| formula | symmetry | case | theory | remark | result | observed |
|---|---|---|---|---|---|---|
| Na2MgC2O6 | R-3, no. 148 | - | revTPSS | - | volume 11 Å³ per atom | volume 10.52 Å³/atom (diffraction) |
| parawollastonite (CaSiO3) | P21/c | interstitial Si, in the growth that favours it most | r2SCAN with HSE06 band edges | - | formation energy with Fermi level in mid gap 2.57 eV | - |
| Au3AgBa8 | R-3m, no. 166 | - | r2SCAN+rVV10 | - | energy above hull 33 meV/atom; cohesive energy 3.10 eV/atom; density 5.18 g/cm³; formation energy with spin-orbit coupling -0.401 eV/atom | - |
| Mg2ScNbN4 | P2/m | - | r2SCAN with spin–orbit coupling | The undoped crystal's own electrons and holes change the coefficient by 10 μV/K or more up to 10¹⁸ per cm³ at 600 K and up to 10¹⁹ at 900 K, and the second set's often at heavier doping and lower temperature too. Those values, of which some even have their sign reversed, hang on the gap, and on giving electrons and holes the same relaxation time. r2SCAN usually makes a gap too narrow. HSE06 gives these bands a gap of 1.08 eV | undoped Seebeck coefficient (300 K) -245 μV/K; undoped Seebeck coefficient (600 K) -144 μV/K; undoped Seebeck coefficient (900 K) -102 μV/K | - |
| VNi20Al2B6 | Fm-3m | (111) surface | r2SCAN meta-GGA | on (111), next to Ni | barrier to splitting gaseous H2O in r2SCAN 0.09 eV; barrier to splitting adsorbed H2O in r2SCAN 0.83 eV; transition-state energy for splitting H2O in r2SCAN 0.09 eV; energy of H2O's fragments side by side in r2SCAN -0.48 eV | - |
| WSbO5 | C2/c, no. 15 | - | r2SCAN+rVV10 | - | density 7.24 g/cm³; energy above competing phases 52 meV/atom; cohesive energy 5.59 eV/atom | - |
| SrZrSe3 (strontium zirconium selenide) | Pnma, no. 62 | - | HSE06 with spin–orbit coupling | - | undoped Seebeck coefficient with scattering by density of states (600 K) 211 μV/K; undoped Seebeck coefficient with scattering by density of states (900 K) 111 μV/K | - |
| CaB12H12 (calcium dodecahydro-closo-dodecaborate) | C2/c, no. 15 | - | r2SCAN meta-GGA | - | strongest infrared line 2577 cm-1; strongest infrared line's intensity 1464 km/mol; total infrared intensity 5723 km/mol; highest polar longitudinal frequency 2650 cm-1 | - |
| SnBeAg2S4 | I-4, no. 82 | Sn vacancy | r2SCAN with HSE06 band edges | further charges may be stable | zero phonon line (hole capture at charge -1) 1.04 eV | - |
| MnZnKBr5 | C2/c, no. 15 | - | r2SCAN+U+rVV10 | - | Neel temperature 13 K; mean field temperature 40 K; Curie Weiss temperature -43 K; magnon bandwidth 4.3 meV; fastest magnon speed 3.0 km/s; slowest magnon speed 0.73 km/s | - |
| CrMg3N4 | Pmn2_1, no. 31 | - | r2SCAN meta-GGA | signs depend on the cell's orientation | ions' part of the Pockels coefficient (r23) 0.29 pm/V; ions' part of the Pockels coefficient (r33) -0.99 pm/V; ions' part of the Pockels coefficient (r42) 0.34 pm/V; ions' part of the Pockels coefficient (r13) 0.03 pm/V; ions' part of the Pockels coefficient (r51) 0.20 pm/V | - |
| P63/mmc Ti(10-10) on Pnma GeSe(100) | - | - | r2SCAN+rVV10 | this method failed a lab check: work of separation | work of separation 2.83 J/m² | - |
| Pt3TeSSe4 | P3m1, no. 156 | - | r2SCAN+D3(BJ) | - | energy of formation -0.4 eV per atom | - |
| Zn5Pt6Ti | C2/m, no. 12 | - | r2SCAN meta-GGA | - | unscreened plasma energy of free electrons 4.28 eV; least unscreened plasma energy over polarisations 3.43 eV; sunlight absorbed by an opaque piece 40 %; daylight through a 10 nm film 18 %; width of hyperbolic range 0.00 eV; mean interband ε2 from 800 to 2500 nm 40 | - |
| Bi2PbSrCs2 | P-4m2, no. 115 | - | DFT (PBEsol) | without LO-TO splitting | top optical phonon 126 cm⁻¹ | - |
| C12H6N4 | P2_1/c, no. 14 | - | r2SCAN+rVV10 | - | energy above hull 298 meV/atom; cohesive energy 5.56 eV/atom; density 1.49 g/cm³ | - |
| BeCN2 | Cc, no. 9 | - | the Bethe-Salpeter equation (on r2SCAN's bands) | - | binding energy of the lowest singlet exciton by the Bethe-Salpeter equation 0.584 eV; height of the first bright exciton above the lowest singlet 0.000 meV; separation of the lowest singlet from the first that isn't dark 0.000 meV; total oscillator strength of the first bright exciton 2.59 per nm³; best-polarised oscillator strength of the first bright exciton 7.8 per nm³; height of the lowest singlet exciton above the lowest triplet 397.0 meV | - |
| ZnCu2SiSe3S | Cm, no. 8 | - | r2SCAN+rVV10 | - | shear modulus 33 GPa; Young's modulus 86 GPa | - |
| Y2LaNC2 | P-3m1, no. 164 | +2% (0001) biaxial strain | DFT (PBEsol) | - | calculated band gap 0.0 eV | - |
| LiMnO2 (lithium manganese(III) oxide) | Pmmn, no. 59 | - | r2SCAN+U | - | shear modulus 76.1 GPa; Young's modulus 187 GPa; Poisson ratio 0.23; density 4.23 g/cm³; hydrostatic bulk modulus 108 GPa; universal anisotropy index 0.87 | density 4.2 g/cm³ (orthorhombic) |
| Ga3AgPd5 | P6_3/mcm, no. 193 | - | r2SCAN meta-GGA | - | electrons per atom (filled shells, Pd 4d) 9.3; band centre from the Fermi level (filled shells, Pd 4d) -3.25 eV; electrons per atom (filled shells, Ag 4d) 9.8; band centre from the Fermi level (filled shells, Ag 4d) -5.13 eV; electrons per atom (filled shells, Ga 4s) 1.2; band centre from the Fermi level (filled shells, Ga 4s) -7.08 eV | - |
| GaY3O6 | Cmc2_1, no. 36 | at T = 600 K | r2SCAN meta-GGA | - | lattice thermal conductivity 3.0 W/(m K); isotopically pure lattice thermal conductivity 3.0 W/(m K); lattice thermal conductivity in 100 nm grains 2.5 W/(m K); lattice thermal diffusivity 1.0 mm²/s; isochoric heat capacity 2.93 MJ/(m³ K); heat capacity weighted anharmonic linewidth percent of frequency 3.9 | - |
| CuAcLaS4 | P2_1/m, no. 11 | - | r2SCAN meta-GGA | - | states at Fermi level with spin-orbit coupling 0.09 per eV per atom | - |
| ZnCu2O4 | I4_1/amd, no. 141 | at T = 300 K | r2SCAN meta-GGA | - | median speed (heat carriers along the best direction) 3.0 km/s; median lifetime (heat carriers along the best direction) 14 ps | - |